Computed values

tetragonal Ag₂FeCuP₂O₈ (space group P4̄), uniaxial [001] strain of +3%, laterally clamped by revPBE0 (remark: doubtful: it relaxed to a cell whose proportions differ from the given one's by over 8%) -> net magnetic moment μ 0.36 μB/atom
hexagonal BaCuAs (space group P6₃/mmc), hole carriers by r2SCAN+SOC (remark: The undoped crystal's own electrons and holes change the coefficient by 10 μV/K or more up to 10²⁰ per cm³ at 300 K, up to 10²⁰ at 600 K and up to 10²⁰ at 900 K, and the second set's often at heavier doping and lower temperature too. Those values, of which some even have their sign reversed, hang on the overlap, and on giving electrons and holes the same relaxation time. r2SCAN can close a real gap. HSE06 gives these bands a gap of 0.10 eV) -> maximum power factor divided by relaxation time at room temperature 3.3 ×10¹⁰ W/(m K² s), maximum power factor divided by relaxation time at 600 K 11 ×10¹⁰ W/(m K² s), maximum power factor divided by relaxation time at 900 K 25 ×10¹⁰ W/(m K² s)
monoclinic KLiYF₅ (potassium lithium yttrium fluoride) (space group P2₁/c), Hᵢ defect, under the most favorable growth conditions for the defect by r2SCAN with HSE06 band edges -> defect formation enthalpy with the Fermi energy at midgap 1.28 eV
tetragonal CaPdAuP₂ (space group I4̄m2) by DFT (LDA) -> DOS near E_F (about ±0.2 eV) 0.242 states/eV per atom
triclinic Ta₈Nb₂Al (space group P1̄) by DFT (r2SCAN) (remark: metallic, and in good metals electrons carry most of the heat) -> bulk-to-shear modulus ratio 3.64, longitudinal elastic wave velocity (v_l) 4.27 km s⁻¹, v_t 1.92 km s⁻¹, mean sound speed 2.16 km s⁻¹, θ_Debye 246 K, minimum lattice contribution to the thermal conductivity 0.66 W/(m·K)
monoclinic Ag₂CdSiSe₂S₂ (space group C2) by r2SCAN+SOC (remark: The undoped crystal's own electrons and holes change the coefficient by 10 μV/K or more up to 10¹⁸ per cm³ at 900 K, and the second set's often at heavier doping and lower temperature too. Those values hang on the gap, and on giving electrons and holes the same relaxation time. r2SCAN usually makes a gap too narrow. HSE06 gives these bands a gap of 1.70 eV) -> σ/τ at zero doping and T = 600 K 0.00016 ×10¹⁸ per Ω m s, σ/τ at zero doping and T = 900 K 0.0097 ×10¹⁸ per Ω m s
monoclinic CaPt₃Ge₂ (space group C2/m) by DFT (r2SCAN) -> average Ca Bader charge 1.45 e, average Pt Bader charge -0.76 e, average Ge Bader charge 0.41 e
orthorhombic La₂YbH₈ (space group Immm) by DFT (r2SCAN) -> real part of the relative permittivity at 633 nm 5.5, Im(ε) at 633 nm 2.2
tetragonal HgCdSe₂ (space group P4̄m2) by r2SCAN+rVV10 -> nearest-neighbour Cd–Se distance 2.64 Å, nearest-neighbour Hg–Se distance 2.66 Å
orthorhombic Rh₂GeAs (space group Pmn2₁) by DFT (r2SCAN) -> mean imaginary dielectric constant ε₂ due to interband transitions at wavelengths of 800 to 2500 nm 12
orthorhombic GeS (germanium(II) sulfide) (space group Amm2) by SCAN -> DOS near E_F (about ±0.4 eV) 0.070 states/eV per atom
hexagonal YAl₃ (yttrium trialuminide) (space group P6₃/mmc) by DFT (r2SCAN) -> average Y Bader charge 1.32 e, average Al Bader charge -0.44 e
La4ScMg3 (space group P4/mmm) by DFT (r2SCAN) -> DOS at E_F 1.06 per eV per atom
orthorhombic In₄SeS₅ (space group Pmmn) by r2SCAN and r2SCAN+rVV10 (remark: has imaginary modes) -> electronic part of the relative permittivity (ε_el) 7.19, index of refraction 2.68, n_max − n_min 0.137, reflectivity below the band gap 0.209, α_el 39.1 Å³ per formula unit, highest LO frequency of the IR-active modes 373 cm⁻¹
4H-niobium(IV) selenide (space group P6̄m2) by r2SCAN+rVV10 -> bare plasma frequency ω_pl 1.42 eV, rms Fermi velocity ⟨v_F²⟩^(1/2) 2.25 ×10⁵ m/s, ρ_0λ product 66.7 ×10⁻¹⁶ Ω m², lowest Drude plasma frequency 0.93 eV, largest intraband plasma frequency 1.61 eV, ρ × λ (best axis) 50.0 ×10⁻¹⁶ Ω m² [expt.: NbSe2 (P63/mmc): plasma energy 2.71 eV (in the basal plane, conductivity sum rule to 8)]
Mg18Al11 (space group Cm) by DFT (r2SCAN) -> bare plasma frequency ω_pl 4.32 eV, rms Fermi velocity ⟨v_F²⟩^(1/2) 6.67 ×10⁵ m/s, ρ_0λ product 19.1 ×10⁻¹⁶ Ω m², lowest Drude plasma frequency 4.22 eV, largest intraband plasma frequency 4.41 eV, ρ × λ (best axis) 18.5 ×10⁻¹⁶ Ω m²
4H-carborundum (space group P6₃mc), Coᵢ defect by DD-RSH-CAM -> ⟨ħω⟩ (h⁺ capture, initial q = 0) 83 meV
monoclinic HfTa₂Se₄ (space group C2/m) by hybrid DFT (HSE06) -> calculated energy gap 0.00 eV
L21 ScPt₂In by DFT (r2SCAN) -> bare plasma frequency ω_pl 6.53 eV, rms Fermi velocity ⟨v_F²⟩^(1/2) 8.13 ×10⁵ m/s, ρ_0λ product 9.62 ×10⁻¹⁶ Ω m²
trigonal La₃Te₂S (space group P3̄m1) by hybrid DFT (HSE06) (remark: without LO-TO splitting) -> ω_max(Γ) 253 cm⁻¹
rhombohedral Sr₆CaZr(BO₃)₆ (space group R3̄), mobile electrons by HSE06+SOC (remark: The electrons are so heavy that they may hop rather than move in bands, which the calculation assumes) -> thermoelectric power (TEP) at room temperature with doping of 1e+18 per cubic centimetre -707 μV/K, thermoelectric power (TEP) at room temperature with doping of 1e+19 per cubic centimetre -509 μV/K, thermoelectric power (TEP) at room temperature with doping of 1e+20 per cubic centimetre -316 μV/K, thermoelectric power (TEP) at room temperature with doping of 1e+21 per cubic centimetre -139 μV/K
C6H4CaN2O5 (space group P21/c) by r2SCAN+rVV10 -> calculated energy gap 2.92 eV
monoclinic PdSiS₃ (space group C2/m), (001) slab, S-terminated, with Si beneath, from the bulk band edges by r2SCAN+rVV10 -> E_vac − E_CBM 4.85 eV
orthorhombic zinc monoarsenide, (100) slab, As-terminated, with Zn beneath, from the bulk band edges by hybrid DFT (HSE06) -> E_vac − E_CBM 4.29 eV
delafossite AgScO₂, (112̄0) slab, AgScO₂-terminated, with AgScO₂ beneath by DFT (r2SCAN) -> outward shift δz of outer Ag atoms with respect to mid-slab -0.15 Å, outward shift δz of outer Sc atoms with respect to mid-slab -0.19 Å, outward shift δz of outer O atoms with respect to mid-slab -0.06 Å
tetragonal Cu₃In₃SiSe₈ (space group P4̄) by r2SCAN+rVV10 -> dE_g/dP 45.0 meV/GPa, calculated hydrostatic deformation potential of the gap (dE_g/dlnV) -2.42 eV, calculated a_V (lowest direct gap) -2.42 eV, bulk modulus 53.8 GPa
orthorhombic Ca₂HfO₄ (space group Pbam), Hfᵢ defect by hybrid DFT (HSE06) (remark: further charges may be stable) -> (+1/0) level relative to the valence band maximum 5.13 eV, (+1/0) level's depth below the conduction band minimum 0.34 eV
trigonal RbNaNpBr₆ (space group P3̄1c) by r2SCAN+U -> ΔH_f -1.78 eV/atom
Te (space group P63mc) by r2SCAN+rVV10 -> distance to the convex hull 82 meV/atom, cohesive energy per atom 2.42 eV/atom, mass per unit volume 6.31 g/cm3, E_form (SOC) 0.084 eV/atom [expt.: Te (P3121): cohesive energy 2 eV per atom; Te (amorphous): formation enthalpy 2.7 kcal/mol, or 0.117 eV/atom (298 K); Te (hexagonal-rhombohedral, P3121): density 6.24 g/cm³ (293 K)]
tetragonal Ag₂MgSiSe₄ (space group I4̄2m) by r2SCAN+rVV10 and r2SCAN -> C11 68.8 GPa, C12 51.5 GPa, C13 50.0 GPa, C33 72.7 GPa, C44 15.7 GPa, C66 20.2 GPa
tetragonal Ti₂CuIn (space group I4/mmm) by DFT (r2SCAN) -> bulk elastic modulus 117 GPa
tetragonal HfZrRh (space group I4mm) by DFT (r2SCAN) -> Fermi-level DOS including spin-orbit effects 0.68 per eV per atom, cohesive energy with SOC 6.24 eV/atom